Calculated properties

Task: estimate the DFT-r2SCAN result for ordered Sr0.25Ca0.75Al2 (0001) (space group R3m, no. 160) (outermost layer 3 Al, subsurface Ca, Al, Ca, 3 Al and Ca).
Answer: workfunction 4.40 eV

Q: What does BEEF-vdW, with its ensemble's spread give for Pt2Al3 intermetallic (space group P-3m1, no. 164)?
A: The formation energy is -0.94 eV/atom.
When Pt2Al3 (P-3m1) is measured, the formation enthalpy is -475 kJ/mol (quoted from the de Boer and Pretorius compilations).

Q: What does r2SCAN with HSE06 band edges give for Se on Br's site in NdMoO4Br (space group P-1) (site 2i at 0.24 0.03 0.48, in the growth that favours it most)?
A: The defect formation energy ΔH_D,q (q = +3, E_F = E_V) is 0.14 eV, the defect formation energy ΔH_D,q (q = +2, E_F = E_V) is -0.02 eV, the defect formation energy ΔH_D,q (q = +1, E_F = E_V) is 0.25 eV, the defect formation energy ΔH_D,q (q = 0, E_F = E_V) is 1.71 eV and the defect formation energy ΔH_D,q (q = -1, E_F = E_V) is 3.49 eV.

Q: What does r2SCAN+rVV10 give for ZrHfTaOx glass (Zr:Hf:Ta = 46:31:23) (remark: a learned potential made the glass; this method failed its lab check; its conductivities tend to be low)?
A: The thermal conductivity (Allen-Feldman, 300 K) is 0.884 W/(m K) and the α(300 K) is 0.356 mm²/s.

Q: What does PET-OMAD-S (machine-learned potential) give for Ga2In3PSb4 (space group Imm2, no. 44) (remark: without LO-TO splitting)?
A: The highest phonon wavenumber at q = 0 (without LO–TO splitting) is 284 cm^-1.

Task: estimate the DFT-r2SCAN result for RhSbS (space group Pca21) (at 600 K).
Answer: lattice thermal conductivity along the a axis within a single 100 nm grain 5.4 W/(m K), b-axis κ_ph within one 100 nm crystallite 4.5 W/(m K) and phonon thermal conductivity in the c direction inside one 100 nm grain 6.0 W/(m K)

Q: What does DFT-r2SCAN give for Cs2Sn(IO3)6 (space group R-3) (at 300 K)?
A: The frequency at 50% cumulative lattice thermal conductivity for 100 nm grains is 34 cm^-1 and the frequency at 90% cumulative lattice thermal conductivity for 100 nm grains is 160 cm^-1.

Q: What does MACE-MPA-0 (machine-learned potential) give for CdIn7 intermetallic (space group Fm-3m, no. 225)?
A: The average volume per atom is 26.7 Å3/atom.